Simulation summary

MoIr3Co2 (space group P-6m2) | r2SCAN | ρ 16.12 g/cm³ | mean nearest-neighbour (NN) spacing 2.620 Å | a-axis lattice constant 2.716 Å | unit cell dimension c 12.74 Å | average nearest-neighbor distance at the 12-coordinate Ir site 2.678 Å
KV4O10 (space group Cmcm) | vdW-DF3-opt2 | E_f -2.52 eV/atom
Na2ThP2 (space group P-3m1), under uniaxial strain of +4.5% in the [0001] direction | PET-OMat-S+D3(BJ) (machine-learned potential) | mean atomic volume 24.3 A^3/atom
Zr3AlN (space group Cmcm) | r2SCAN | rms displacement of Zr along the a axis at 298 K 0.059 Å | RMS atomic displacement (Zr, b axis, 298 K) 0.063 Å | u_rms,∥c(Zr, 298 K) 0.061 Å | rms displacement of Al along the a axis at 298 K 0.086 Å | RMS atomic displacement (Al, b axis, 298 K) 0.071 Å | u_rms,∥c(Al, 298 K) 0.068 Å
Rb2FeCl2F2 (space group C2/m) | HSE06 | maximum absolute local magnetic moment on Fe (atomic-sphere integration) 3.33 μB
SrRh2Ga2 (space group Cmme), Al incorporated on the Ga sublattice (Al_Ga) (4-fold site), 1 of 12 replaced | PET-OMat-S (machine-learned potential) | ΔE_sub -0.24 eV
CuInTeS (space group I212121) | HSE06 + spin-orbit coupling | undoped thermopower at 600 K with ∇T along a -281 uV/K | undoped thermopower at 900 K with ∇T along a -209 uV/K | Seebeck tensor component Sbb at 600 K without doping -341 uV/K | Seebeck tensor component Sbb at 900 K without doping -228 uV/K | Seebeck coefficient along c at zero doping and T = 600 K -431 uV/K | Seebeck coefficient along c at zero doping and T = 900 K -298 uV/K
TlCuFeF6 (space group C2) | r2SCAN+U | electric field gradient Vzz at Fe 2.63 ×10²¹ V/m² | EFG asymmetry (Fe) 0.78
PdAlCr4S8 (space group I-4m2), at 300 K | r2SCAN | κ_lat (a axis) 9.2 W/m·K | b-axis lattice thermal conductivity 9.2 W/m·K | c-axis lattice thermal conductivity 9.0 W/m·K
ZrI2 (space group P63/mmc) | HSE06+D3 | mean atomic volume 28.6 A^3/atom; vs experiment: ZrI2 (P21/m): volume = 31.61 Å³/atom (diffraction)
ZnSc2Se4(111) surface (space group Fd-3m), top layer a half layer of Sc, then Zn, from the bulk band edges | r2SCAN | surface electron affinity (EA) 4.14 eV
K2UBr4F2 (space group C2/m) | HSE06 | maximum absolute local magnetic moment on U (atomic-sphere integration) 1.59 μB
ZnV2O6 (space group C2) | DD-r2SCANH (remark: doubtful: the cell's symmetry or starting geometry may have kept it from a lower structure) | calculated minimum direct energy gap 4.829 eV; vs experiment: ZnV2O6 (C2/m): smallest direct gap = 2.6 eV (powder, diffuse reflectance)
Pb3S2I2 (space group C2/m) | r2SCAN+SOC | E_f -0.67 eV/atom
Co3IrNi (space group Cm) | PBEsol | K0 234 GPa
Ba0.5Pb0.5Hf0.5Ti0.5O3/SrHf0.5Ti0.5O3 heterostructure on KTaO3(001) | a dielectric-dependent hybrid + spin-orbit coupling | VBO (first layer − the second layer) 0.808 eV | calculated bandgap of the first layer 3.547 eV | calculated bandgap of the second layer 4.735 eV
TlBe2(BO3)F2 (space group R32) | r2SCAN | electric field gradient Vzz at Tl 7.05 ×10²¹ V/m² | EFG asymmetry (Tl) 0.00 | electric field gradient Vzz at Be -0.125 ×10²¹ V/m² | EFG asymmetry (Be) 0.00 | absolute value of the nuclear quadrupole coupling constant of beryllium 0.160 MHz | highest Be NQR frequency 0.080 MHz
AgAl(SeO3)2 (space group Pna21) | HSE06 | calculated smallest valence-to-conduction band separation at the same k-point 5.00 eV | calculated band gap including spin-orbit coupling 4.72 eV
NbSeO5 (space group P1) | r2SCAN+rVV10 shifted to the HSE06 gap | static refractive index n(0) 2.04 | high-frequency dielectric constant 4.17 | real refractive index (589 nm) 2.10 | optical anisotropy Δn in the long-wavelength limit 0.261 | Δn(589 nm) 0.296 | constringence 25
CuAl2Ga3O8 (space group R3m) | PBEsol | mean atomic volume 9.9 A^3/atom
Tm2O2(CN2) (space group P-3m1) | r2SCAN | elastic shear modulus 29.7 GPa | Young's modulus 83.4 GPa | Poisson's ratio ν 0.40 | ρ 7.38 g/cm³ | bulk modulus under hydrostatic loading 142 GPa | AU 6.0
PtAg3 (space group Pm-3m) | r2SCAN | imaginary part of the dielectric constant due to interband transitions at 0.5 eV 14 | imaginary part of the dielectric constant due to interband transitions at 0.75 eV 15 | imaginary part of the dielectric constant due to interband transitions at 1 eV 9.9 | imaginary part of the dielectric constant due to interband transitions at 1.25 eV 10 | imaginary part of the dielectric constant due to interband transitions at 1.5 eV 15 | imaginary part of the dielectric constant due to interband transitions at 2 eV 12
VCr3 (space group Fm-3m) | r2SCAN + spin-orbit coupling | μ₀M_spin 0.13 T
CsCl-type IrAl, 4 GPa | vdW-DF-cx | mean atomic volume 13.4 A^3/atom